Calculated properties

AgSmSi (space group P-62m) was studied in r2SCAN, where its bulk resistivity times mean free path along the axis where the product is largest equals 149 ×10⁻¹⁶ Ω m². Mn2Ti3WP6O24 (space group R3) was studied in r2SCAN+U, where its Mn-projected spin moment magnitude from a calculation with spin-orbit coupling equals 4.35 μ_B, its W-projected spin moment magnitude from a calculation with spin-orbit coupling equals 1.43 μ_B and its total spin moment (SOC included) equals 3.96 μB per formula unit. Cu3LiBr4 (space group I-42m) was studied in HSE06, where its calculated VBM–CBM gap equals 2.81 eV. The (100) facet of PdFeYSi2 (space group I-4m2) (thickness t = 7.9 Å) was studied in r2SCAN (remark: doubtful: it includes the strain energy of another functional's geometry), where its surface energy per unit area equals 1.80 J/m2. Within r2SCAN, MnV2Si6 (space group C222) is found to have a ρ of 4.96 g cm⁻³, a formation energy with respect to competing phases of 22 meV/atom, an E_coh of 4.86 eV atom⁻¹ and a density of states at the Fermi level of 0.24 per eV per atom. Within r2SCAN, Cr2CoSe4 (space group Fd-3m) is found to have a main component Vzz of the EFG tensor at Co of 0.00 ×10²¹ V/m², a main component Vzz of the EFG tensor at Cr of -0.73 ×10²¹ V/m², a quadrupole asymmetry parameter for chromium of 0.00, a Cr quadrupolar coupling magnitude of 2.66 MHz, a highest NQR transition frequency for Cr of 1.33 MHz and a main component Vzz of the EFG tensor at Se of 3.88 ×10²¹ V/m². Within r2SCAN+rVV10 with HSE06 band edges, orthorhombic Na2PtO2(001) covered by trigonal MgBr2(0001) is found to have a valence-band edge of MgBr2 above that of Na2PtO2 of -4.29 eV and a conduction-band edge of MgBr2 above that of Na2PtO2 of -2.02 eV. NpSc2Tl2S6 (space group C2/m) was studied in r2SCAN+rVV10, where its me* (DOS) equals 4.4 mₑ, its effective DOS Nc (T = 300 K) equals 2.3e+20 per cm³, its gap to the next-higher conduction band in the same spin channel equals 0.01 eV, its mh equals 2.8 mₑ, its density-of-states mass md* for holes equals 3.7 mₑ and its valence band effective density of states Nv at 300 K equals 1.8e+20 per cm³. Within r2SCAN, Gd4B4O11F2 (space group C2/c) is found to have a main component Vzz of the EFG tensor at F of -2.55 ×10²¹ V/m² and a quadrupole asymmetry parameter for fluorine of 0.61. NaPbFeO4 (space group Pmc21) was studied in r2SCAN+U shifted to the HSE06 gap, where its calculated onset energy in excess of the band gap Eg equals 0.75 eV, its direct-transition absorption onset at α = 10 × 10⁴ cm⁻¹ equals 3.20 eV, its 589 nm absorption coefficient due to k-conserving transitions equals 0.013 per μm and its ideal solar cell efficiency for a 0.5 μm thick absorber with direct absorption only equals 6.7 %. TaWTe4 (space group Cm) was studied in r2SCAN+rVV10, where its C_abs/V of a small sphere in water (400–700 nm) equals 9.8 μm²/μm³ and its C_abs/V of a small sphere in water (700–1350 nm) equals 6.4 μm²/μm³. Within r2SCAN+rVV10, BaAgAuGeS4 (space group C2) is found to have a mean Ag on-site force constant of 63 N/m, a mean Ba on-site force constant of 56 N/m, a mean Au on-site force constant of 109 N/m, a mean Ge on-site force constant of 254 N/m and a mean S on-site force constant of 132 N/m. Within r2SCAN, CaNi2Cu3 (space group P6/mmm) is found to have a net magnetization of 0.00 Bohr magnetons per atom. Within r2SCAN, YNbO3 (space group P-1) is found to have a ρ of 5.97 g cm⁻³, a formation energy with respect to competing phases of 62 meV/atom and an E_coh of 7.04 eV atom⁻¹. Within r2SCAN, Mg6Sr6Ba (space group Immm) is found to have a nearest-neighbour spacing d(Mg–Mg) of 3.46 angstrom, a Sr–Mg nearest-neighbor distance of 3.62 angstrom and a Ba–Sr nearest-neighbor distance of 4.10 angstrom. The (112) facet of AcLa3 (space group I4/mmm) was studied in r2SCAN, where its workfunction equals 3.14 eV. Within r2SCAN+rVV10, TaOI2 (space group C2/m) is found to have a main component Vzz of the EFG tensor at Ta of -62.8 ×10²¹ V/m², a quadrupole asymmetry parameter for tantalum of 0.20, a Ta quadrupolar coupling magnitude of 4815 MHz, a highest NQR transition frequency for Ta of 1028 MHz, a main component Vzz of the EFG tensor at O of -1.79 ×10²¹ V/m² and a quadrupole asymmetry parameter for oxygen of 0.05. rhombohedral Y6WO12(11-20) covered by rhombohedral In6WO12(11-20) was studied in r2SCAN+rVV10 with HSE06 band edges, where its valence-band edge of In6WO12 above that of Y6WO12 equals -0.34 eV and its conduction-band edge of In6WO12 above that of Y6WO12 equals -1.03 eV. The point defect K(In) in indium gallium zinc oxide (ZnInGaO4) (space group R3m) was studied in r2SCAN with HSE06 band edges (remark: further charges may be stable), where its (−/2−) defect level above the top of the valence band equals 1.22 eV and its (−/2−) defect level below the bottom of the conduction band equals 1.79 eV. Within PBEsol, Ni8Y2SiGe (space group Immm) (+1% (001) biaxial strain) is found to have a mean atomic volume of 13.5 Å³/atom. Within HSE06, O on P's site in K2Mg2AsP (space group P4mm) is found to have a (+/0) defect level above the top of the valence band of 1.74 eV and a (+/0) defect level below the bottom of the conduction band of 0.53 eV. A vacancy of O next to a vacancy of O in ZrSiO4 (space group I41/amd) was studied in PBE0, where its (4+/+) defect level above the top of the valence band equals 3.78 eV, its (+/0) defect level above the top of the valence band equals 4.34 eV, its (0/2−) defect level above the top of the valence band equals 6.25 eV and its (2−/3−) defect level above the top of the valence band equals 6.58 eV. Ti2O2N (space group C2/c) was studied in r2SCAN, where its minimum ħω_p over polarizations equals 2.53 eV, its ratio of the second-largest to the largest principal plasma energy equals 0.72, its α_sol (flat surface) equals 65 %, its visible light transmission (VLT) at 200 nm film thickness equals 1 %, its plasmonic quality factor −ε1/ε2 at 555 nm equals 0.00 and its R(555 nm) equals 23 %. VNiP2 (space group Pnma) was studied in r2SCAN, where its main component Vzz of the EFG tensor at V equals -0.87 ×10²¹ V/m², its quadrupole asymmetry parameter for vanadium equals 0.22, its V quadrupolar coupling magnitude equals 1.09 MHz, its highest NQR transition frequency for V equals 0.232 MHz, its main component Vzz of the EFG tensor at Ni equals -2.46 ×10²¹ V/m² and its quadrupole asymmetry parameter for nickel equals 0.61. Within r2SCAN, sodium thiocyanate (NaSCN) (space group Pnma) is found to have a vibrational free energy at 50 K of 77 meV/atom, a vibrational free energy at 100 K of 73 meV/atom, a vibrational free energy at 200 K of 58 meV/atom, a vibrational free energy at 298 K of 34 meV/atom, a vibrational free energy at 600 K of -76 meV/atom and a vibrational free energy at 1000 K of -274 meV/atom. Within r2SCAN+U, MnGaF5·2H2O (space group Imma) is found to have a main component Vzz of the EFG tensor at H of 3.76 ×10²¹ V/m², a quadrupole asymmetry parameter for hydrogen of 0.15, a H quadrupolar coupling magnitude of 0.260 MHz and a highest NQR transition frequency for H of 0.204 MHz. Within r2SCAN+rVV10, BiAuSb (space group P213) is found to have a bulk modulus B of 81 GPa. Within PBEsol, BaCa2SeO6 (space group R-3) is found to have an elastic constant C44 of 40.56 GPa, a frequency of the highest optical mode at Γ in the computed cell of 670.3 cm⁻¹, an alloy formation enthalpy from the R-3 parent compounds Ba3SeO6 and Ca3SeO6 of 94.22 meV/atom, a polycrystalline Poisson's ratio ν (Hill average) of 0.308, a longitudinal wave velocity of the polycrystalline aggregate of 5.906 km s⁻¹ and a S-wave velocity of the polycrystalline material of 3.112 km s⁻¹. Nb4HfN5 (space group C2/m) was studied in PBEsol, where its density of states N(E) averaged over approximately EF ± 0.2 eV equals 0.393 states/eV per atom. Within PBEsol+U, TiO2 (space group P63/mmc) (at 2 GPa) is found to have a mean atomic volume of 24.3 Å³/atom. Experimentally, TiO2 (P42/mnm) at ambient pressure has a volume of 10.39 Å³/atom (300 K, diffraction). Nb6LuCl18 (space group R-3) was studied in r2SCAN+rVV10 shifted to the HSE06 gap, where its 589 nm absorption coefficient due to k-conserving transitions equals 2.9 per μm. Within r2SCAN, AuAgY2O4 (space group P-6m2) is found to have an E above hull of 51 meV/atom, an E_coh of 5.70 eV atom⁻¹, a ρ of 6.88 g cm⁻³ and a spin-orbit-corrected formation energy per atom of -2.457 eV atom⁻¹.